How well do first-principles methods describe CoTe2 (Pnnm)?

### Debye temperature
| source | value | notes |
|---|---|---|
| GGA-PBEsol | 295.4 K | calculated |
| experiment | 273.1 K | orthorhombic marcasite, single crystal, calorimetric, heat capacity |
| experiment | 273 K | from heat capacity below 7 K, on a single crystal |

### Band gap
| source | value | notes |
|---|---|---|
| LDA | 0.00 eV | calculated |
| r²SCAN | 0.00 eV | calculated |
| RPBE | 0.00 eV | calculated |
| GGA-PBEsol | 0.00 eV | calculated |
| experiment | 0 eV | a metal, no gap |

### Volume
| source | value | notes |
|---|---|---|
| PET-MAD-S 1.6 (machine-learned potential) | 21.84 Å³/atom | calculated |
| LDA | 20.47 Å³/atom | calculated |
| GGA-PBEsol | 20.95 Å³/atom | calculated |
| PET-OMat-S (machine-learned potential) | 21.99 Å³/atom | calculated |
| experiment | 21.60 Å³/atom | diffraction |

### Entropy at 300 K
| source | value | notes |
|---|---|---|
| GGA-PBEsol | 108 J/(K mol CoTe2) | calculated |
| experiment | 114.5 J/(mol K) | standard entropy, 298.15 K, adiabatic-shield calorimetry from 5 K |

### Formation energy
| source | value | notes |
|---|---|---|
| LDA | -0.258 eV/atom | calculated |
| GGA-PBEsol | -0.23 eV/atom | calculated |
| experiment | -19.5 kcal/mol, or -0.282 eV/atom | formation enthalpy, measured at 603-723 K, corrected to 298 K with estimated heat capacity change, emf cell |

### Density
| source | value | notes |
|---|---|---|
| LDA | 8.49 g/cm³ | calculated |
| GGA-PBEsol | 8.297 g/cm³ | calculated |
| experiment | 8 g/cm³ | marcasite, from X-ray cell |